First-principles data

## K2AgNiCl6 [I4/m]
r²SCAN+U results
hull distance: 32 meV per atom
crystal density: 3.14 g/cm3

## ordered GaTe₀.₅Se₀.₅ [P6₃mc], 2D form, 2 layers
GW (G0W0@r²SCAN) results
calculated smallest valence-to-conduction band gap at the same k-point: 2.224 eV
experimental value: GaTe0.5Se0.5 (alloy, monoclinic, C2/m): band gap = 1.8 eV (nanostructure, photoluminescence)

## Ge2 Ir2 U1 [I4/mmm]
optB86b-vdW results
remark: not the ground state
net magnetic moment μ: 0.42 μ_B/atom

## C1 Ga1 Ti2 V1 [P4/mmm]
r2SCAN results
zz component of the Ti electric-field-gradient tensor in its principal axis system: -12.1 ×10²¹ V/m²
ηQ(Ti): 0.12
magnitude of e²qQ/h at the Ti site: 72.4 MHz
highest NQR transition frequency for Ti: 15.5 MHz
zz component of the V electric-field-gradient tensor in its principal axis system: -14.3 ×10²¹ V/m²
ηQ(V): 0.00

## SrTeO3 [R-3]
r²SCAN+rVV10 results
energy separation ΔE to the next valence band: 0.87 eV

## ordered ScIn₀.₇₅Al₀.₂₅(100) [P4/mmm], top layer 4 Sc, then In₃Al
r2SCAN results
work function Φ: 3.02 eV

## C2 N2 S1 [Pbca], +2% biaxial strain in the (100) plane
r²SCAN+D3(BJ) results
longest N bond length in the first coordination shell: 1.157 angstrom
ε⊥ (normal to the (100) plane): -1.384 %

## Bi2 O5 Pd1 [Pnma]
r2SCAN results
volume: 14.9 Å³ per atom

## Ca2 Cu2 O2 S2 Zn1 [I4/mmm]
PBEsol results
C13: 52.48 GPa
C33: 121.0 GPa
C44: 35.83 GPa
νH: 0.294
longitudinal sound speed in the polycrystalline material: 5.744 km s⁻¹
polycrystalline shear wave velocity: 3.104 km s⁻¹

## MnCoFe2Ni2 [P2/m], on the lattice of MnCoPt2Ni2
PBEsol+DMFT results
long-time d-shell moment in the paramagnet (maximum over sites): 3.495 μB
highest instantaneous on-site magnetic moment of the d electrons: 3.664 μB

## N13 Ti12(0001) [P3̄m1]
r²SCAN+rVV10 results
specific surface energy: 0.37 J m-2

## Cd2 Hg1 O3 [C2/m], temperature: 300, mass of: Hg, mass: 30.0
Boltzmann equation in r²SCAN, with Hg's mass set to 30 results
Tr(κph)/3 at T = 300 K from the phonon Boltzmann equation at the r2SCAN level, with one atomic species assigned a different mass: 6.32 W/(m K)
lattice thermal conductivity along the most conductive direction at 300 K (BTE, r2SCAN, atomic mass of one element changed): 8.25 W/(m K)
r2SCAN BTE phonon thermal conductivity κph in the direction of poorest heat conduction at 300 K, with one element assigned a different mass: 4.85 W/(m K)
κ_lat anisotropy ratio (max/min) at 300 K from the r2SCAN phonon BTE with mass substitution on a single element: 1.70
isotopically pure average lattice thermal conductivity at 300 K (r2SCAN, BTE, one element's mass changed): 6.37 W/(m K)
r²SCAN BTE mode-averaged phonon linewidth normalized by frequency at 300 K with mass substitution on one element: 3.98 %

## Al1 Ba2 [I4/mmm]
r²SCAN+rVV10 results
electronic density of states at the Fermi level N(EF): 0.60 per eV per atom

## Ba2 Pd3 Sn4 Zn1 [P4̄m2]
r2SCAN results
volume: 24.6 Å³ per atom

## Ag1 Au1 Cu1 Sn1(010) [P2₁/m], 9.0 Å film
PBEsol results
work function Φ: 4.58 eV

## Li4CrGeO6 [C2]
r²SCAN+U shifted to the HSE06 gap results
refractive index n (λ → ∞): 1.99
electronic contribution to the dielectric constant: 3.96
optical constant n at 589 nm: 2.08
long-wavelength Δn: 0.168
birefringence Δn at 589 nm: 0.232
direct absorption onset at α = 1 μm⁻¹: 2.57 eV

## GaB2N2P [I-4m2]
PET-OMat-S (machine-learned potential) results
lowest optical-branch frequency at the BZ center (negative for an imaginary mode): 216.9 cm⁻¹

## B4 Ba2 O11 Sc2 [C2/c]
r2SCAN results
enthalpy of formation: -3.16 eV/atom

## zabuyelite (lithium carbonate), holes in the valence band
r²SCAN + spin-orbit coupling results
remark: The holes are so heavy that they may hop rather than move in bands, which the calculation assumes
maximum power factor divided by relaxation time at 300 K: 20 ×10¹⁰ W/(m K² s)
maximum power factor divided by relaxation time at 600 K: 22 ×10¹⁰ W/(m K² s)
maximum power factor divided by relaxation time at 900 K: 20 ×10¹⁰ W/(m K² s)

## In6 O12 W1 [R3̄], +2.4% biaxial strain in the (10-10) plane, other dimensions held
r2SCAN results
average electron effective mass: 0.25 m_e

## Al2 Mg1 Y4 Zn1 [R3̄m]
r2SCAN results
ħω_p: 2.87 eV
√⟨v_F²⟩: 3.69 ×10⁵ m/s
figure of merit ρ0λ: 23.8 ×10⁻¹⁶ Ω m²
lowest plasma frequency ωp: 2.76 eV
ωp,max: 3.08 eV
ρ × λ (best axis): 21.8 ×10⁻¹⁶ Ω m²

## Ca3 S2 Te1 [P3̄m1]
r²SCAN+rVV10 results
me* (∥ ab): 0.40 m_e
electron effective mass along c: 0.43 m_e

## Al2 Ga12 Zn5 [C2/m]
HSE06 results
calculated energy gap: 0.00 eV

## Nb1 Pd2 Sn2 Y1 [Pmn2₁]
r²SCAN + spin-orbit coupling results
remark: The undoped crystal's own electrons and holes change the coefficient by 10 μV/K or more up to 10¹⁹ per cm³ at 600 K and up to 10²⁰ at 900 K, and the second set's often at heavier doping and lower temperature too. Those values, of which some even have their sign reversed, hang on the gap, and on giving electrons and holes the same relaxation time. HSE06 gives these bands a gap of 0.54 eV
intrinsic Seebeck coefficient along the a axis at 300 K: -212 μV K⁻¹
intrinsic Seebeck coefficient along the a axis at 600 K: -76 μV K⁻¹
intrinsic Seebeck coefficient along the a axis at 900 K: -43 μV K⁻¹
Seebeck tensor component Sbb at 300 K without doping: 276 μV K⁻¹
Seebeck tensor component Sbb at 600 K without doping: 80 μV K⁻¹
Seebeck tensor component Sbb at 900 K without doping: 29 μV K⁻¹